## Ta2Ti2C3 in R3m
PBEsol+DMFT results
coefficient of the T-linear term in the electronic heat capacity: 7.658 mJ/(mol K²)

## Ba2Ta2O7 in Cmcm
r2SCAN results
heat capacity at 50 K and constant volume: 48 J/(mol K)
heat capacity at 100 K and constant volume: 108 J/(mol K)
heat capacity at 200 K and constant volume: 183 J/(mol K)
heat capacity at 298 K and constant volume: 219 J/(mol K)
heat capacity at 600 K and constant volume: 256 J/(mol K)
heat capacity at 1000 K and constant volume: 267 J/(mol K)

## BaAl2Se4 in Cccm
r²SCAN+rVV10 results
S_vib at 50 K: 37.1 J/(mol K)
S_vib at 100 K: 95.9 J/(mol K)
S_vib at 200 K: 184.8 J/(mol K)
S_vib at 298 K: 246.4 J/(mol K)
S_vib at 600 K: 363.3 J/(mol K)
S_vib at 1000 K: 450.8 J/(mol K)

## NbBO4 in I41/amd
first-order quasi-harmonic phonons in HSE06 (with r²SCAN's k-mesh correction) results
coefficient of linear thermal expansion α_L at room temperature, averaged over directions (HSE06 hybrid functional): 3.2 ×10⁻⁶ K⁻¹
mean linear thermal expansion coefficient from 300 to 1000 K calculated with HSE06: 4.7 ×10⁻⁶ K⁻¹
HSE06-calculated mean Grüneisen constant at room temperature: 0.93
(∂P/∂T)_V at room temperature (HSE06): 2.57 MPa/K
K_R (300 K, HSE06): 267.4 GPa
specific heat at constant pressure at room temperature calculated with HSE06: 88.8 J/(mol K)

## TiIr2Al8 in Immm
r2SCAN results
ΔE_hull: 24 meV atom⁻¹
cohesive energy of the solid: 4.99 eV atom⁻¹
DOS(E_F): 0.26 per eV per atom
γ_bare: 6.7 mJ/(mol K²)
ρ: 6.38 g/cm³
formation energy E_f calculated with spin–orbit coupling (SOC): -0.648 eV atom⁻¹

## CuGaSn in F-43m
r2SCAN results
ΔE_hull: 81 meV atom⁻¹
cohesive energy of the solid: 3.33 eV atom⁻¹
DOS(E_F): 0.33 per eV per atom
γ_bare: 2.31 mJ/(mol K²)
ρ: 7.39 g/cm³
formation energy E_f calculated with spin–orbit coupling (SOC): 0.005 eV atom⁻¹

## Y5Sb3 in Pnma
r²SCAN+rVV10 results
ΔE_hull: 11 meV atom⁻¹
cohesive energy of the solid: 4.87 eV atom⁻¹
DOS(E_F): 0.67 per eV per atom
γ_bare: 12.72 mJ/(mol K²)
ρ: 6.01 g/cm³
formation energy E_f calculated with spin–orbit coupling (SOC): -1.105 eV atom⁻¹
experimental value: Y5Sb3 (P63/mcm): formation enthalpy = -888.4 kJ/mol (powder, high-temperature direct synthesis calorimetry)

## silicon dioxide (SiO2) in I-42d
r²SCAN, harmonic results
upper bound over lower bound of the lowest forbidden phonon frequency range (DFT-r2SCAN, 1 if there is none): 1.07
r2SCAN zero-point vibrational energy: 105.6 meV atom⁻¹
DFT (r2SCAN) vibrational entropy at T = 298 K: 41.7 J/(mol K)
experimental value: SiO2 (alpha, P3121): standard entropy = 41.84 J/(mol K) (298 K)

## YAgTe2 in P3m1
r²SCAN+rVV10 results
heat capacity at 50 K and constant volume: 53.6 J/(mol K)
heat capacity at 100 K and constant volume: 82.0 J/(mol K)
heat capacity at 200 K and constant volume: 94.8 J/(mol K)
heat capacity at 298 K and constant volume: 97.6 J/(mol K)
heat capacity at 600 K and constant volume: 99.2 J/(mol K)
heat capacity at 1000 K and constant volume: 99.6 J/(mol K)

## Ag5S2F in Cm
r2SCAN results
ΔE_hull: 46 meV atom⁻¹
cohesive energy of the solid: 2.99 eV atom⁻¹
DOS(E_F): 0.07 per eV per atom
γ_bare: 1.44 mJ/(mol K²)
ρ: 7.25 g/cm³

## ordered YFe2Sn0.5Si1.5 in Amm2
PBEsol+DMFT results
coefficient of the T-linear term in the electronic heat capacity: 34.220 mJ/(mol K²)

## La5YIn3 in P63/mcm
r2SCAN results
ΔE_hull: 18 meV atom⁻¹
cohesive energy of the solid: 3.92 eV atom⁻¹
DOS(E_F): 1.02 per eV per atom
γ_bare: 21.69 mJ/(mol K²)
ρ: 6.45 g/cm³

## Hf2SbSe6 in C2/m
r²SCAN+rVV10 results
ΔE_hull: 42 meV atom⁻¹
cohesive energy of the solid: 4.67 eV atom⁻¹
DOS(E_F): 0.22 per eV per atom
γ_bare: 4.59 mJ/(mol K²)
ρ: 6.67 g/cm³
formation energy E_f calculated with spin–orbit coupling (SOC): -1.068 eV atom⁻¹

## melt-quenched amorphous Al0.65Si0.19La0.16O1.595
r²SCAN+rVV10 results
remark: a learned potential made the glass
vibrational contribution to the entropy at room temperature: 1.85 k_B per atom
E_ZPE: 88.0 meV atom⁻¹

## La6Co3Ga in P21/m
r2SCAN results
ΔE_hull: 149 meV atom⁻¹
cohesive energy of the solid: 4.11 eV atom⁻¹
DOS(E_F): 0.79 per eV per atom
γ_bare: 18.5 mJ/(mol K²)
ρ: 6.50 g/cm³

## Sn4AsTe7 in P-3m1
r²SCAN+rVV10 results
ΔE_hull: 8 meV atom⁻¹
cohesive energy of the solid: 3.06 eV atom⁻¹
DOS(E_F): 0.39 per eV per atom
γ_bare: 10.9 mJ/(mol K²)
ρ: 6.44 g/cm³
formation energy E_f calculated with spin–orbit coupling (SOC): -0.184 eV atom⁻¹